Calculated properties

monoclinic CaBiSbF8 (space group Cm, No. 8); HSE06+D3(BJ); computed band gap 6.0 eV
full-Heusler Mn2VGa; HSE06+D3; lattice constant a 6.109 Å; vs expt.: a = 6.095 Å (diffraction)
cubic Ca2RhAg (space group Fm-3m, No. 225); DFT-r2SCAN; volume 22 Å³/atom
tetragonal NbW2Al (space group P4/mmm, No. 123), P4/mmm order with 33% unlike pairs; TM (remark: doubtful: it includes the strain energy of another functional's geometry); energy relative to the I4/mmm order -72.00 meV/atom